{"formula": "BeZn2Cu3", "sg": "P-3m1", "xc": "DFT (PBEsol)", "directionally averaged linear coefficient of thermal expansion (CTE) at room temperature [ppm/°C]": 17.39, "Grüneisen γ(300 K)": 2.226, "heat capacity at constant pressure (300 K) [J/(mol K)]": 144.30, "entropy at 298.15 K [J/(mol K)]": 197.82}
{"formula": "Mg2AgRh", "sg": "Fm-3m", "xc": "DFT-LDA", "directionally averaged linear coefficient of thermal expansion (CTE) at room temperature [ppm/°C]": 14.49, "Grüneisen γ(300 K)": 1.904, "heat capacity at constant pressure (300 K) [J/(mol K)]": 95.40, "entropy at 298.15 K [J/(mol K)]": 127.68}
{"formula": "rock-salt MgS", "sg": "Fm-3m", "case": "at 10 GPa", "xc": "DFT (PBEsol)", "directionally averaged linear coefficient of thermal expansion (CTE) at room temperature [ppm/°C]": 9.018, "Grüneisen γ(300 K)": 1.395, "heat capacity at constant pressure (300 K) [J/(mol K)]": 43.70, "entropy at 298.15 K [J/(mol K)]": 43.72, "experimental value": "MgS (Fm-3m) at ambient pressure: heat capacity = 10.887 cal/(mol K) (298 K), standard entropy = 50 J/(mol K) (298 K); MgS (cubic, Fm-3m) at ambient pressure: linear thermal expansion coefficient = 14.6 10⁻⁶/K"}
{"formula": "zinc-blende beryllium sulfide (BeS)", "xc": "DFT (PBEsol)", "directionally averaged linear coefficient of thermal expansion (CTE) at room temperature [ppm/°C]": 5.804, "Grüneisen γ(300 K)": 0.800, "heat capacity at constant pressure (300 K) [J/(mol K)]": 36.16, "entropy at 298.15 K [J/(mol K)]": 30.14, "experimental value": "heat capacity = 34.1 J/(mol K) (298 K), standard entropy = 34 J/(mol K) (298 K)"}
{"formula": "silicon (Si)", "xc": "PET-OMAD-S (machine-learned potential)", "directionally averaged linear coefficient of thermal expansion (CTE) at room temperature [ppm/°C]": 2.073, "Grüneisen γ(300 K)": 0.329, "heat capacity at constant pressure (300 K) [J/(mol K)]": 20.10, "entropy at 298.15 K [J/(mol K)]": 20.08, "experimental value": "linear thermal expansion coefficient = 2.6 10⁻⁶/K (diamond cubic, 300 K), Grüneisen parameter = 0.44 (single crystal, 300 K), heat capacity = 20 J/(mol K) (diamond, 300 K), standard entropy = 18.83 J/(mol K) (298.15 K)"}
{"formula": "B3 aluminum phosphide (AlP)", "xc": "DFT (PBEsol)", "directionally averaged linear coefficient of thermal expansion (CTE) at room temperature [ppm/°C]": 2.849, "Grüneisen γ(300 K)": 0.444, "heat capacity at constant pressure (300 K) [J/(mol K)]": 41.30, "entropy at 298.15 K [J/(mol K)]": 42.52, "experimental value": "linear thermal expansion coefficient = 4.5 10⁻⁶/K (zinc blende), heat capacity = 42.2 J/(mol K) (300 K), standard entropy = 47.3 J/(mol K) (zincblende, 298.15 K)"}
{"formula": "Ca2AsI", "sg": "R-3m", "xc": "PET-OMAD-S (machine-learned potential)", "directionally averaged linear coefficient of thermal expansion (CTE) at room temperature [ppm/°C]": 24.10, "Grüneisen γ(300 K)": 1.604, "heat capacity at constant pressure (300 K) [J/(mol K)]": 99.40, "entropy at 298.15 K [J/(mol K)]": 161.72}
{"formula": "HfZr2B6", "sg": "R-3m", "xc": "DFT (PBEsol)", "directionally averaged linear coefficient of thermal expansion (CTE) at room temperature [ppm/°C]": 4.663, "Grüneisen γ(300 K)": 1.341, "heat capacity at constant pressure (300 K) [J/(mol K)]": 144.63, "entropy at 298.15 K [J/(mol K)]": 111.24}
{"formula": "rock-salt rubidium bromide (RbBr)", "sg": "Fm-3m", "xc": "PET-OMAD-S (machine-learned potential)", "directionally averaged linear coefficient of thermal expansion (CTE) at room temperature [ppm/°C]": 43.09, "Grüneisen γ(300 K)": 1.655, "heat capacity at constant pressure (300 K) [J/(mol K)]": 52.58, "entropy at 298.15 K [J/(mol K)]": 108.78, "experimental value": "linear thermal expansion coefficient = 38 10⁻⁶/K (NaCl type), Grüneisen parameter = 1.47 (300 K), heat capacity = 52.8 J/(mol K) (fcc, 298 K), standard entropy = 25.88 cal/(mol K) (298 K)"}
{"formula": "silver (Ag)", "xc": "DFT (PBEsol)", "directionally averaged linear coefficient of thermal expansion (CTE) at room temperature [ppm/°C]": 16.68, "Grüneisen γ(300 K)": 2.445, "heat capacity at constant pressure (300 K) [J/(mol K)]": 25.31, "entropy at 298.15 K [J/(mol K)]": 41.22, "experimental value": "linear thermal expansion coefficient = 19.5 10⁻⁶/K, Grüneisen parameter = 2.5 (298 K, thermal expansion), heat capacity = 25.3 J/(mol K) (bulk), standard entropy = 10.21 cal/(mol K) (298 K, third-law calorimetry)"}
{"formula": "CsCl-type YIn", "xc": "DFT (PBEsol)", "directionally averaged linear coefficient of thermal expansion (CTE) at room temperature [ppm/°C]": 15.04, "Grüneisen γ(300 K)": 1.790, "heat capacity at constant pressure (300 K) [J/(mol K)]": 50.54, "entropy at 298.15 K [J/(mol K)]": 87.94}
{"formula": "Cu3Ir", "sg": "Pm-3m", "xc": "DFT (PBEsol)", "directionally averaged linear coefficient of thermal expansion (CTE) at room temperature [ppm/°C]": 10.54, "Grüneisen γ(300 K)": 2.084, "heat capacity at constant pressure (300 K) [J/(mol K)]": 97.88, "entropy at 298.15 K [J/(mol K)]": 132.68}
{"formula": "In2PN", "sg": "P-4m2", "xc": "PET-OMAD-S (machine-learned potential)", "directionally averaged linear coefficient of thermal expansion (CTE) at room temperature [ppm/°C]": 6.250, "Grüneisen γ(300 K)": 0.959, "heat capacity at constant pressure (300 K) [J/(mol K)]": 86.04, "entropy at 298.15 K [J/(mol K)]": 110.56}
{"formula": "cubic zirconium carbide (ZrC)", "case": "under an applied pressure of 8 GPa", "xc": "DFT (PBEsol)", "directionally averaged linear coefficient of thermal expansion (CTE) at room temperature [ppm/°C]": 4.511, "Grüneisen γ(300 K)": 1.467, "heat capacity at constant pressure (300 K) [J/(mol K)]": 37.00, "entropy at 298.15 K [J/(mol K)]": 31.28, "experimental value": "ZrC (B1 (NaCl), Fm-3m) at ambient pressure: linear thermal expansion coefficient = 6.7 10⁻⁶/K (MC_x); ZrC (Fm-3m) at ambient pressure: heat capacity = 38 J/(mol K), standard entropy = 33.32 J/(mol K) (298 K)"}
{"formula": "L12 scandium trialuminide (ScAl3)", "sg": "Pm-3m", "xc": "DFT (PBEsol)", "directionally averaged linear coefficient of thermal expansion (CTE) at room temperature [ppm/°C]": 12.47, "Grüneisen γ(300 K)": 1.562, "heat capacity at constant pressure (300 K) [J/(mol K)]": 91.12, "entropy at 298.15 K [J/(mol K)]": 93.28, "experimental value": "linear thermal expansion coefficient = 16 10⁻⁶/K (polycrystal, 298 to 1173 K, push-rod dilatometry)"}
{"formula": "rock-salt RbCl", "sg": "Fm-3m", "xc": "DFT (PBEsol)", "directionally averaged linear coefficient of thermal expansion (CTE) at room temperature [ppm/°C]": 37.63, "Grüneisen γ(300 K)": 1.623, "heat capacity at constant pressure (300 K) [J/(mol K)]": 51.68, "entropy at 298.15 K [J/(mol K)]": 95.18, "experimental value": "linear thermal expansion coefficient = 40.2 10⁻⁶/K (295 K, compiled room-temperature measurements), Grüneisen parameter = 1.57 (NaCl structure, 298 K, thermal expansion data), heat capacity = 52.4 J/(mol K) (298.15 K, evaluated compilation), standard entropy = 96 J/(mol K) (cubic, 298 K)"}